Experiment gives TiCoSb (F-43m) a longitudinal speed of sound of 5.699 km/s, a transverse speed of sound of 3.23 km/s (half-Heusler, ceramic) and a Debye temperature of 417 K (half-Heusler, from elastic constants, sound velocity measurement).
Q: What does optB88-vdW give for half-Heusler TiCoSb (F-43m)?
A: The longitudinal speed of sound is 5.67 km/s, the transverse speed of sound is 3.14 km/s and the Debye temperature is 404 K.

Task: estimate the DFT-r2SCAN result for monoclinic Ag2Al2SeS3 (C2).
Answer: electrons per atom (filled shells, Ag 4d) 9.9, band centre from the valence band top (filled shells, Ag 4d) -2.70 eV, electrons per atom (filled shells, Al 3p) 1.6, electrons per atom (filled shells, Se 4p) 4.8, band centre from the valence band top (filled shells, Se 4p) -2.44 eV and electrons per atom (filled shells, S 3p) 4.9

Task: estimate the DFT-r2SCAN result for rhombohedral Ba2Zn17 (R-3m).
Answer: colour CIELAB (L*) 88, colour CIELAB (a*) 0.00, colour CIELAB (b*) -1 and colour CIELAB (C*) 1

Q: What does DFT-r2SCAN give for CuZnAuO4 (Imma)?
A: The shear modulus is 25.7 GPa, the Young's modulus is 70.1 GPa, the Poisson ratio is 0.36, the density is 7.17 g/cm³, the hydrostatic bulk modulus is 56.0 GPa and the universal anisotropy index is 6.1.

Q: What does DFT-r2SCAN give for monoclinic Rh4IrCu (C2/m)?
A: The magnetisation is 0.028 T and the spin polarisation at Fermi level is 1 %.

Q: What does r2SCAN+U+rVV10 give for triclinic KCu2HfBr8 (P-1)?
A: The magnetic moment is 0.00 μB/atom.

Task: estimate the DFT-r2SCAN result for CaLa2YFe (P4/mmm).
Answer: quadrupole coupling size (La) 37.2 MHz, highest NQR line (La) 7.12 MHz, field gradient Vzz (Y) -11.9 ×10²¹ V/m², field gradient's asymmetry (Y) 0.00, field gradient Vzz (Fe) -2.55 ×10²¹ V/m² and field gradient's asymmetry (Fe) 0.00

Task: estimate the DFT-r2SCAN result for hexagonal SrIn2N2 (P63/mmc).
Answer: electron Frohlich coupling 0.312, electron polaron binding 19 meV, electron polaron mass 0.12 m_e, hole Frohlich coupling 0.735, hole polaron binding 46 meV and mean longitudinal polar phonon 61 meV

Q: What does DFT-r2SCAN give for cubic Sr3Y2Ge3O12 (Ia-3d)?
A: The nearest neighbours (Ge–O) is 1.77 Å, the nearest neighbours (Y–O) is 2.25 Å and the nearest neighbours (Sr–O) is 2.56 Å.

Experiment gives Nb3P (P42/n) a density of 7.875 g/cm³ (X-ray).
Q: What does DFT-r2SCAN give for Nb3P (I-4)?
A: The shear modulus is 77.7 GPa, the Young's modulus is 207 GPa, the Poisson ratio is 0.33, the density is 7.80 g/cm³, the hydrostatic bulk modulus is 205 GPa and the universal anisotropy index is 0.28.

Q: What does r2SCAN+rVV10 with HSE06 band edges give for the Al_Hf defect in 1T-HfS2 (P-3m1) (remark: further charges may be stable)?
A: The zero phonon line (electron capture at charge 0) is 1.67 eV, the relaxation energy (electron capture at charge 0) is 0.64 eV, the mean phonon energy (electron capture at charge 0) is 28 meV, the lower bound on the Huang Rhys factor (electron capture at charge 0) is 23.2, the classical barrier to nonradiative capture (electron capture at charge 0) is 0.41 eV and the emission peak if radiative (electron capture at charge 0) is 1.03 eV.

Task: estimate the DFT-r2SCAN result for the P_Si-V_Si associate in zinc blende SiGe (F-43m) (alloy with ordered site occupancy) (remark: P_Si–v_Si(-1) can rearrange into a lower defect; P_Si–v_Si can rearrange into a lower defect).
Answer: transition level above valence band (0/-1) 0.32 eV